Nb2TaCa4LiO12 [I4/mmm] | MACE-MPA-0 (machine-learned potential) | volume 13 Å³ per atom
PbSrRb2F6 [Fm-3m] | r2SCAN meta-GGA | volume 22 Å³ per atom
NaCsSeF6 [P312], -2% biaxial strain in the (0001) plane | r2SCAN meta-GGA | volume 20 Å³ per atom
RhNbP2 [Pnma] | r2SCAN meta-GGA | volume 15 Å³ per atom
Cu2AgNi [R3m] | r2SCAN meta-GGA | volume 13 Å³ per atom
NiMoSrP2 [I-4m2] | r2SCAN meta-GGA | volume 19 Å³ per atom
In3Mn5O12 [P1] | r2SCAN+U | volume 11 Å³ per atom
InAu2Mg [P2/m] | r2SCAN meta-GGA | volume 19 Å³ per atom
Nb2TaTi [F-43m] | DFT (PBEsol) | volume 17 Å³ per atom
Ga2Pt [Pnma] | r2SCAN meta-GGA | volume 16 Å³ per atom [experiment: Ga2Pt (Fm-3m): volume 17.21 Å³/atom (diffraction)]
In2ScYN4 [P2/m] | DFT-LDA | volume 12 Å³ per atom
PuSb4O12 [Im-3] | r2SCAN meta-GGA | volume 13 Å³ per atom
MoCs2OBr5 [I4mm] | r2SCAN meta-GGA | volume 35 Å³ per atom
tantalum(V) oxide (Ta2O5) [Cmcm] | r2SCAN meta-GGA | volume 14 Å³ per atom [experiment: Ta2O5 (Pmmm): volume 12.73 Å³/atom (diffraction)]
Heusler SnRu2Hf [Fm-3m] | DFT (PBEsol) | volume 16 Å³ per atom
CsAg2(SeO3)2 [P-1] | r2SCAN meta-GGA | volume 19 Å³ per atom
NbBSe [R-3m] | rVV10 | volume 15 Å³ per atom
SnPdBa [P2_1/c] | r2SCAN meta-GGA | volume 29 Å³ per atom
Pd2TmSi [Pnma] | r2SCAN meta-GGA | volume 17 Å³ per atom
Sb4Te3 [R-3m], +1.2% uniaxial strain along [0001] | rev-vdW-DF2 | volume 32 Å³ per atom [experiment: unstrained Sb4Te3 (R-3m): volume 31.50 Å³/atom (293 K, diffraction)]
B2Al5As4Sb3 [R3m] | PET-OMat-S (machine-learned potential) | volume 23 Å³ per atom
Gd2ZnFeO6 [R-3] | r2SCAN+U | volume 11 Å³ per atom
spinel zinc gallate [Fd-3m], +1.5% uniaxial strain along [110] | SevenNet-0+D3(BJ) (machine-learned potential) | volume 11 Å³ per atom
HgAg2GeSe2Te2 [Fmm2], -1.5% uniaxial strain along [100] | SG4 | volume 28 Å³ per atom
Zn4AuIr2 [Cmmm] | DFT (PBEsol) | volume 15 Å³ per atom
Mg2Pt2ZnSi [Ibam] | r2SCAN meta-GGA | volume 17 Å³ per atom
In5MnBr8 [R3m] | r2SCAN+U+rVV10 | volume 35 Å³ per atom
magnesium polonide (MgPo) [F-43m] | HSE06+D3 | volume 35 Å³ per atom
InScS2 [R-3m], -1% biaxial strain in the (0001) plane | r2SCAN meta-GGA | volume 22 Å³ per atom
Ti3GeN2 [P6_3/mmc], -1.5% biaxial strain in the (11-20) plane | r2SCAN meta-GGA | volume 11 Å³ per atom
(In0.896Sc0.104)2O3 [Ia-3], statistically disordered mixed crystal | r2SCAN meta-GGA | volume 13 Å³ per atom
RuLaBa2O6 [R-3] | PBE0 (remark: not the ground state) | volume 16 Å³ per atom [experiment: RuLaBa2O6 (P-1): volume 15.59 Å³/atom (diffraction)]